| Compound | Symmetry | Case | Theory | Remark | Result | experiment |
|---|---|---|---|---|---|---|
| Na2PtGe | #63 | - | r²SCAN | - | D_calc 5.98 g/cm3; cohesive energy per atom 3.23 eV atom⁻¹; electronic density of states at the Fermi level N(E_F) 0.38 per eV per atom | - |
| K4Ra2SnAs4 | #36 | - | r2SCAN+rVV10 | - | calculated minimum direct energy gap 0.73 eV | - |
| tetragonal rubidium hexabromotellurate(IV) | - | - | r2SCAN+rVV10 | - | D_calc 4.21 g/cm3; energy relative to the most stable decomposition products -83 meV per atom; cohesive energy per atom 2.64 eV atom⁻¹ | - |
| Ba3MgTe2F4 | #119 | - | r²SCAN | - | volume per atom 25.8 Å³ per atom | - |
| MoPoO4(SO4) | #156 | - | r2SCAN+D4 | - | volume per atom 13.3 Å³ per atom | - |
| Ga2AlP2Sb | I-4m2 | - | DFT-LDA | - | E_f -0.35 eV atom⁻¹ | - |
| Bi2ZnTiO6 | I4mm | - | r2SCAN+U | - | calculated bandgap 1.98 eV | - |
| NaSc3HgSbAs3 | #160 | - | PET-OMat-S (machine-learned potential) | - | volume per atom 29.1 Å³ per atom | - |
| KZn4Sb3O12 | #146 | - | r²SCAN | - | maximum thickness-extensional electromechanical coupling k_t² 1.2 %; maximum longitudinal piezoelectric coefficient d_33 4.5 pC/N; maximum longitudinal piezoelectric constant e_33 0.44 C/m2; max. clamped-film piezoelectric constant e31,f 0.64 C/m2; g_33,max 54.7 mV m/N; maximum piezoelectric energy-harvesting FOM (e31,f)²/(ε_0ε_r) 5.2 GPa | - |
| Hf2Au | #139 | (001) in-plane biaxial strain of +0.8% | DFT-LDA | - | N(E) within ~0.2 eV of E_F 0.379 states/eV per atom; Fermi-surface average of v_F 4.735 10⁵ m/s | - |
| calcium disilicide (CaSi2) | #139 | - | DFT-LDA | - | calculated bandgap 0.00 eV | CaSi2 (3-layer polytype, R-3m): band gap = 0 eV (metallic, no gap) |
| PbSO4 | Pmn21 | - | GGA-PBE | - | E_f -1.46 eV atom⁻¹ | PbSO4 (BaSO4 type, Pnma): formation enthalpy = -918.4 kJ/mol (298 K) |
| RbOH·2H2O | #107 | - | r2SCAN+rVV10 | - | D_calc 2.71 g/cm3; energy relative to the most stable decomposition products 8 meV per atom; cohesive energy per atom 3.59 eV atom⁻¹ | - |
| MgAs2O4 | #14 | - | r²SCAN | - | magnetization M 0.00 μB/atom | - |
| B2 HfRu | - | - | GGA-PBE | doubtful | Fermi-surface average of v_F 6.619 10⁵ m/s | - |
| rock-salt NaCl | #225 | (001) in-plane biaxial strain of +0.75% | optB88-vdW | - | minimum optical phonon frequency ω_min at the Γ point (imaginary modes negative) 166.2 1/cm | - |
| YbIn2S4 | #66 | - | r²SCAN | - | D_calc 5.28 g/cm3; energy relative to the most stable decomposition products 66 meV per atom; cohesive energy per atom 3.85 eV atom⁻¹ | YbIn2S4 (hexagonal): density = 5.46 g/cm³ (single crystal, X-ray density) |
| K2CaAs2 | #71 | - | HSE | - | calculated bandgap 0.59 eV | - |
| CaMg4Pd | #63 | - | r²SCAN | - | E_f -0.30 eV atom⁻¹ | - |
| Sr4N2Se | #63 | - | r²SCAN | - | E_f -1.14 eV atom⁻¹ | - |
| Na2BeSe2 | #72 | - | r2SCAN+rVV10 | - | static relative permittivity 8.8 | - |
| ordered MoAs0.5Sb0.5 | #187 | - | GGA-PBEsol | without LO-TO splitting | top zone-centre optical mode 283 1/cm | - |
| CrN | P63mc | no spin | GGA-PBE | - | incompressibility 321 GPa | CrN (Pnma): bulk modulus = 262 GPa (powder, 295 K, synchrotron XRD in a diamond-anvil cell) |
| beryllium (Be) | #194 | under an applied pressure of 3 GPa | GGA-PBE | - | calculated bandgap 0.00 eV | Be (P63/mmc) at ambient pressure: band gap = 0 eV (a metal, no gap) |